compound & space group & case & expt. & method & remark & result \\
\hline
BaCaTe2 & R-3m & - & - & DFT-r2SCAN & - & wavenumber of the lowest-lying optical phonon at the Brillouin zone centre (negative if imaginary) 83.75 1/cm; directionally averaged linear coefficient of thermal expansion (CTE) at 300 K 14.64 ppm/K; linear thermal expansion coefficient perpendicular to the c axis at 300 K 14.99 ppm/K; CTE ∥ c at 300 K 13.96 ppm/K; Grüneisen coefficient at a temperature of 300 K 1.442; constant-pressure heat capacity (Cp) at 300 K 99.48 J/(mol K) \\
Ti$_{5}$Nb & Amm2 & - & - & DFT-r2SCAN & - & energy above the hull (EAH) 66 meV atom⁻¹; cohesion energy 4.91 eV atom⁻¹; DOS at the Fermi level 1.06 per eV per atom; unenhanced Sommerfeld coefficient γ 15.00 mJ/(mol K²); ρ 5.24 g/cm^3 \\
a-Si$_{21.3}$Al$_{18.9}$O$_{37.7}$N$_{22.1}$ & - & - & - & r²SCAN+rVV10 & a learned potential made the glass & phonon entropy S$_{ph}$ (T = 300 K) 1.46 k_B per atom; vibrational zero-point energy 101 meV atom⁻¹ \\
RuCu3Al5 & I-4m2 & -1.2% uniaxial strain along [100] & - & PBEsol+DMFT & - & coefficient of the T-linear term in the electronic heat capacity 12.078 mJ/(mol K²) \\
Cs$_{2}$NaTlF$_{6}$ & Fm$\bar{3}$m & - & - & DFT-r2SCAN & - & 50 K vibrational entropy 50 J/(mol K); 100 K vibrational entropy 135 J/(mol K); 200 K vibrational entropy 264 J/(mol K); 298 K vibrational entropy 353 J/(mol K); 600 K vibrational entropy 520 J/(mol K); 1000 K vibrational entropy 645 J/(mol K) \\
1T-CoTe$_{2}$ & - & - & CoTe2 (Pnnm): standard entropy 114.5 J/(mol K) (298.15 K, adiabatic-shield calorimetry from 5 K) & r²SCAN+rVV10 & - & 50 K vibrational entropy 15.0 J/(mol K); 100 K vibrational entropy 42.9 J/(mol K); 200 K vibrational entropy 85.2 J/(mol K); 298 K vibrational entropy 113.1 J/(mol K); 600 K vibrational entropy 164.1 J/(mol K); 1000 K vibrational entropy 202.2 J/(mol K) \\
SrPt$_{2}$ZnAl & I$\bar{4}$m2 & - & - & DFT-r2SCAN & - & energy above the hull (EAH) 22 meV atom⁻¹; cohesion energy 4.55 eV atom⁻¹; DOS at the Fermi level 0.38 per eV per atom; unenhanced Sommerfeld coefficient γ 4.55 mJ/(mol K²); ρ 9.59 g/cm^3; energy of formation including the spin-orbit interaction -0.875 eV atom⁻¹ \\
Cs$_{3}$SrPu$_{2}$Cl$_{9}$ & P$\bar{3}$m1 & - & - & r²SCAN+rVV10 & - & energy above the hull (EAH) 50 meV atom⁻¹; cohesion energy 3.98 eV atom⁻¹; DOS at the Fermi level 0.04 per eV per atom; unenhanced Sommerfeld coefficient γ 1.3 mJ/(mol K²); ρ 4.08 g/cm^3; energy of formation including the spin-orbit interaction -2.370 eV atom⁻¹ \\
NbSe$_{2}$ & P6$_{3}$/mmc & lattice parameters set to CuSe$_{2}$ values & unstrained NbSe2 (P63/mmc): Sommerfeld coefficient 20.49 mJ/(mol K²) & PBEsol+DMFT & - & coefficient of the T-linear term in the electronic heat capacity 10.617 mJ/(mol K²) \\
CoAsS & Pmn2$_{1}$ & - & - & DFT-r2SCAN & - & 50 K vibrational entropy 2.1 J/(mol K); 100 K vibrational entropy 12.6 J/(mol K); 200 K vibrational entropy 41.7 J/(mol K); 298 K vibrational entropy 66.0 J/(mol K); 600 K vibrational entropy 114.3 J/(mol K); 1000 K vibrational entropy 151.5 J/(mol K) \\
wurtsalt ZnZrN2 & P3m1 & temperature: 300 & - & self-consistent phonons (a learned potential corrected by r²SCAN, on DFT's structure as the potential relaxed it when warm) & - & vibrational contribution to the free energy at 300 K by SCPH with an interatomic potential corrected to the r2SCAN level 33.7 meV atom⁻¹; SCPH phonon entropy S$_{ph}$(300 K) from an ML potential with an r²SCAN correction 82.0 J/(mol K); dynamical stabilization temperature (SCPH, r2SCAN-corrected potential) 0.0 K; degree of anharmonicity σ at 300 K from SCPH with a machine-learned potential corrected to r2SCAN, neglecting zero-point vibrations 0.22 \\
ThVB4 & Cmmm & - & - & DFT-r2SCAN & - & energy above the hull (EAH) 0.0 meV atom⁻¹; cohesion energy 6.61 eV atom⁻¹; DOS at the Fermi level 0.09 per eV per atom; unenhanced Sommerfeld coefficient γ 1.26 mJ/(mol K²); ρ 8.19 g/cm^3; energy of formation including the spin-orbit interaction -0.714 eV atom⁻¹ \\
BaO & P6$_{3}$/mmc & wurtzite input cell & BaO (Fm-3m): standard entropy 70.4 J/(mol K) (298 K) & PET-OMAD-S (machine-learned potential) & - & third-law entropy at 298.15 K 69.28 J/(mol K) \\
La$_{8}$Ga$_{2}$Sn & C2/m & - & - & DFT-r2SCAN & - & energy above the hull (EAH) 46 meV atom⁻¹; cohesion energy 4.11 eV atom⁻¹; DOS at the Fermi level 0.84 per eV per atom; unenhanced Sommerfeld coefficient γ 21.8 mJ/(mol K²); ρ 6.63 g/cm^3; energy of formation including the spin-orbit interaction -0.440 eV atom⁻¹ \\
LaPtCuGa5 & Imm2 & - & - & DFT-r2SCAN & - & energy above the hull (EAH) 65 meV atom⁻¹; cohesion energy 4.03 eV atom⁻¹; DOS at the Fermi level 0.36 per eV per atom; unenhanced Sommerfeld coefficient γ 6.88 mJ/(mol K²); ρ 8.58 g/cm^3; energy of formation including the spin-orbit interaction -0.564 eV atom⁻¹ \\
SrRh$_{2}$InGe & P4/nmm & - & - & DFT-r2SCAN & - & energy above the hull (EAH) 0.0 meV atom⁻¹; cohesion energy 4.51 eV atom⁻¹; DOS at the Fermi level 0.40 per eV per atom; unenhanced Sommerfeld coefficient γ 4.65 mJ/(mol K²); ρ 7.94 g/cm^3 \\
C14 LuMg2 & P63/mmc & - & - & DFT-r2SCAN & - & energy above the hull (EAH) 0.0 meV atom⁻¹; cohesion energy 2.63 eV atom⁻¹; DOS at the Fermi level 0.76 per eV per atom; unenhanced Sommerfeld coefficient γ 5.34 mJ/(mol K²); ρ 5.01 g/cm^3 \\
Mg$_{8}$InSn$_{4}$ & Pm$\bar{3}$m & - & - & DFT-r2SCAN & - & energy above the hull (EAH) 79 meV atom⁻¹; cohesion energy 2.40 eV atom⁻¹; DOS at the Fermi level 0.28 per eV per atom; unenhanced Sommerfeld coefficient γ 8.6 mJ/(mol K²); ρ 3.96 g/cm^3; energy of formation including the spin-orbit interaction -0.162 eV atom⁻¹ \\
Mn$_{5}$GeSi$_{2}$ & Amm2 & - & - & DFT-r2SCAN & - & energy above the hull (EAH) 9 meV atom⁻¹; cohesion energy 3.98 eV atom⁻¹; DOS at the Fermi level 0.33 per eV per atom; unenhanced Sommerfeld coefficient γ 6.32 mJ/(mol K²); ρ 6.41 g/cm^3 \\
a-Ta$_{17.7}$Hf$_{9}$Al$_{4.4}$O$_{68.9}$ & - & - & - & r²SCAN+rVV10 & a learned potential made the glass & phonon entropy S$_{ph}$ (T = 300 K) 2.37 k_B per atom; vibrational zero-point energy 73.0 meV atom⁻¹ \\
LaOSe & Cmce & - & - & DFT-r2SCAN & - & Cv (T = 50 K) 21.3 J/(mol K); Cv (T = 100 K) 42.6 J/(mol K); Cv (T = 200 K) 61.5 J/(mol K); Cv (T = 298 K) 67.8 J/(mol K); Cv (T = 600 K) 72.9 J/(mol K); Cv (T = 1000 K) 74.1 J/(mol K) \\
LaCu$_{2}$Sn$_{2}$ & P4/nmm & - & - & DFT-r2SCAN & - & energy above the hull (EAH) 0.0 meV atom⁻¹; cohesion energy 4.15 eV atom⁻¹; DOS at the Fermi level 0.36 per eV per atom; unenhanced Sommerfeld coefficient γ 4.25 mJ/(mol K²); ρ 7.78 g/cm^3; energy of formation including the spin-orbit interaction -0.501 eV atom⁻¹ \\
LaCoSn$_{3}$ & I4mm & - & - & DFT-r2SCAN & - & energy above the hull (EAH) 16 meV atom⁻¹; cohesion energy 4.12 eV atom⁻¹; DOS at the Fermi level 0.40 per eV per atom; unenhanced Sommerfeld coefficient γ 4.75 mJ/(mol K²); ρ 7.75 g/cm^3; energy of formation including the spin-orbit interaction -0.434 eV atom⁻¹ \\
BaIn2P2 & P63/mmc & - & - & r²SCAN+rVV10 & - & Cv (T = 50 K) 44.5 J/(mol K); Cv (T = 100 K) 80.5 J/(mol K); Cv (T = 200 K) 109.0 J/(mol K); Cv (T = 298 K) 117.0 J/(mol K); Cv (T = 600 K) 122.5 J/(mol K); Cv (T = 1000 K) 124.0 J/(mol K) \\
La$_{2}$NiSn$_{3}$ & Cm & - & - & DFT-r2SCAN & - & energy above the hull (EAH) 107 meV atom⁻¹; cohesion energy 4.38 eV atom⁻¹; DOS at the Fermi level 0.43 per eV per atom; unenhanced Sommerfeld coefficient γ 6.06 mJ/(mol K²); ρ 7.41 g/cm^3; energy of formation including the spin-orbit interaction -0.667 eV atom⁻¹ \\
a-Hf$_{20.4}$La$_{7.6}$Ti$_{6.6}$O$_{65.4}$ & - & - & - & r²SCAN+rVV10 & a learned potential made the glass & phonon entropy S$_{ph}$ (T = 300 K) 2.51 k_B per atom; vibrational zero-point energy 65.7 meV atom⁻¹ \\
Sr$_{2}$Cu$_{2}$ZnO$_{2}$S$_{2}$ & I4/mmm & - & - & DFT-r2SCAN & - & 50 K vibrational entropy 35.1 J/(mol K); 100 K vibrational entropy 103.5 J/(mol K); 200 K vibrational entropy 214.2 J/(mol K); 298 K vibrational entropy 292.5 J/(mol K); 600 K vibrational entropy 441.0 J/(mol K); 1000 K vibrational entropy 554.4 J/(mol K) \\
VFe$_{4}$Ni$_{15}$ & P4/mmm & - & - & DFT-r2SCAN & - & energy above the hull (EAH) 12 meV atom⁻¹; cohesion energy 4.79 eV atom⁻¹; DOS at the Fermi level 0.60 per eV per atom; unenhanced Sommerfeld coefficient γ 28.0 mJ/(mol K²); ρ 8.83 g/cm^3 \\
Nb$_{3}$In & P4/mmm & - & - & PBEsol+DMFT & - & coefficient of the T-linear term in the electronic heat capacity 6.432 mJ/(mol K²) \\
orthorhombic perovskite SrSnO$_{3}$ & Pnma & - & - & r²SCAN, harmonic & - & edge wavenumber ratio ν$_{high}$/ν$_{low}$ for the first gap in the r2SCAN lattice vibration spectrum (1 in the absence of a gap) 1.09; r2SCAN ZPE 57.9 meV atom⁻¹; DFT (r2SCAN) vibrational entropy at T = 298 K 112.0 J/(mol K) \\
VNiB3 & Cmcm & - & - & DFT-r2SCAN & - & energy above the hull (EAH) 0.0 meV atom⁻¹; cohesion energy 6.15 eV atom⁻¹; DOS at the Fermi level 0.37 per eV per atom; unenhanced Sommerfeld coefficient γ 4.30 mJ/(mol K²); ρ 6.02 g/cm^3 \\
Ag2GaBSe4 & I-4 & - & - & DFT-r2SCAN & - & 50 K vibrational entropy 53.6 J/(mol K); 100 K vibrational entropy 122.4 J/(mol K); 200 K vibrational entropy 224.8 J/(mol K); 298 K vibrational entropy 295.2 J/(mol K); 600 K vibrational entropy 427.2 J/(mol K); 1000 K vibrational entropy 527.2 J/(mol K) \\